In the lab, MoP2 (orthorhombic Cmc21) at ambient pressure shows a band gap of 0 eV (metallic, no gap). At the HISS level, MoP2 in Cmc21 (at 12 GPa) shows a calculated band gap of 0.00 eV.

According to GW (G0W0@r2SCAN), In7AlAs8 in F-43m has a calculated band gap of 0.69 eV.

According to AM05, CuIn in P63/mmc, #194 has a calculated band gap of 0.00 eV.

At the HSE06 level, Bi2Zn3Sr3Na3As in Imm2, #44 shows a calculated band gap of 0.38 eV.

At the HSE06 level, Ce2Br5 in P21/m, #11 shows a calculated band gap of 0.92 eV.

At the HSE06 level, Rb2ScPu3O12 in C2 shows a calculated band gap of 2.33 eV.

According to HSE12, NiMn3Ta2 in R-3m, #166 has a calculated band gap of 0.00 eV.

According to r2SCAN+rVV10, Bi2Ba7O12 in R32, #155 has a calculated band gap of 2.09 eV.

According to r²SCAN, ordered HfSi1.5Ge0.5 in Amm2, #38 has a calculated band gap of 0.00 eV.

According to HSE06, SnGe2Se3 in P21/m, #11 has a calculated band gap of 0.44 eV.

At the HSE06 level, AlBaH4I in C2/m, #12 shows a calculated band gap of 4.04 eV.

According to HSE06, Cd2Os(CN)6 (cadmium hexacyanoosmate(II)) in P-31m, #162 has a calculated band gap of 3.73 eV.

According to HSE06, InCdRbF6 in Imma, #74 has a calculated band gap of 5.37 eV.

According to r2SCAN+rVV10, Ce4ZrO10 in R-3m has a calculated band gap of 2.06 eV.

At the B1WC level, BaMgAg2V2O8 in P-3 shows a calculated band gap of 4.23 eV.

Experimentally, AlNb2C (P63/mmc) has a band gap of 0 eV (a metal, no gap). At the r²SCAN level, AlNb2C MAX phase shows a calculated band gap of 0.00 eV.

According to HSE06, GaVAsO in P4/nmm, #129 has a calculated band gap of 0.00 eV.

At the HSE12s level, Mg2Hf4CN in P-3m1 (on the lattice of Mg2Ti4CN) shows a calculated band gap of 0.00 eV.

At the HSE06 level, InAg3F6 in P21/c, #14 shows a calculated band gap of 2.74 eV.

According to HSE06, LiCuPdLa in R3m, #160 has a calculated band gap of 0.00 eV.

At the r2SCANh level, Bi2WO6 (bismuth tungstate) in Pca21, #29 shows a calculated band gap of 3.32 eV.

According to HSE06+D3(BJ), Sn3TaSSe7 in P3m1, #156 ((0001) plane strained biaxially by +1%) has a calculated band gap of 0.00 eV.

According to DD-PBE0, wurtzite-derived beryllium silicon nitride (at a pressure of 2.5 GPa) has a calculated band gap of 7.11 eV.

According to PBEsol0, SnGe5SeTe5 in Cm, #8 has a calculated band gap of 1.20 eV.

At the r²SCAN level, GaAlIn2NAs3 in Aem2, #39 shows a calculated band gap of 0.00 eV.

According to HSE06+D3(BJ), WSnV2S8 in Pmm2, #25 has a calculated band gap of 0.00 eV.

At the LDA level, RuTa3 in P4/mmm, #123 shows a calculated band gap of 0.00 eV.

At the HSE06 level, MoCaNaF6 in P-31c, #163 shows a calculated band gap of 4.57 eV.

According to LDA, Zn2LaSrSi2 in P-3m1, #164 has a calculated band gap of 0.00 eV.

At the HSE06 level, C36H34O4 in P-1 shows a calculated band gap of 2.05 eV.

According to HSE06, a disordered solid solution of Cu0.125Ag0.875GaS2 in I-42d, #122 has a calculated band gap of 2.15 eV.

At the RS-DDH level, Al5Sb3Se3 in Pmm2, #25 (under uniaxial strain of +0.8% in the [010] direction) shows a calculated band gap of 1.48 eV.